Calculated properties

## AgBiOS in #54
HSE06 results
theoretical Eg^dir: 2.49 eV

## γ-titanium aluminide in #123
r2SCAN results
ρ_calc: 3.86 g/cc
energy relative to competing phases: -22 meV atom⁻¹
cohesive energy: 4.58 eV atom⁻¹
density of states at the Fermi level: 0.76 per eV per atom
experiment: TiAl (L1_0, P4/mmm): cohesive energy 4.51 eV per atom; TiAl (γ, L1_0, P4/mmm): density 3.837 g/cm³

## CsPbO(CO3) in #1
r²SCAN+rVV10 results
cell volume per atom: 17.0 Å³/atom

## BaMg3Zn2 in P6/mmm
r2SCAN results
ρ_calc: 3.75 g/cc
energy relative to competing phases: 21 meV atom⁻¹
cohesive energy: 1.82 eV atom⁻¹
density of states at the Fermi level: 0.61 per eV per atom

## NdV2O6(IO3) in Pbcm
r2SCAN results
remark: without LO-TO splitting
highest-frequency Γ mode without LO–TO splitting: 1025 cm-1

## beta-zirconium nitride iodide
r²SCAN+D4 results
cell volume per atom: 21.3 Å³/atom

## B2 PdCu, pressurized to 5 GPa
MEAM (force field) results
cell volume per atom: 12.4 Å³/atom
experiment: PdCu (Pm-3m) at ambient pressure: volume 13.34 Å³/atom (diffraction)

## Al3PSb2 in #119
LAK results
electron effective mass: 0.27 m_0

## CeFeB2 in Pnma
r2SCAN results
bulk elastic modulus: 173 GPa

## MoVN2 in P-6m2
PBEsol results
ρph(300 K) in the ab plane: 8.881 uOhm cm
c-axis electron-phonon resistivity at 300 K: 148.5 uOhm cm
electron-phonon coupling constant λ: 0.261
300 K electron mean free path: 9.686 nm

## NaCoZr2F11 in #12
r²SCAN+U results
remark: the magnetic order is undecided
magnetization M: 0.00 μB/atom

## Ga2AsP (thickness 1.1 um, dopant conc. 1E+15 cm-3)
PBE bands matched to HSE06, with golden-rule ionisation and PBE phonon scattering in an energy-diffusion equation results
field for a hole ionization rate of 10⁴ cm⁻¹: 0.420 MV/cm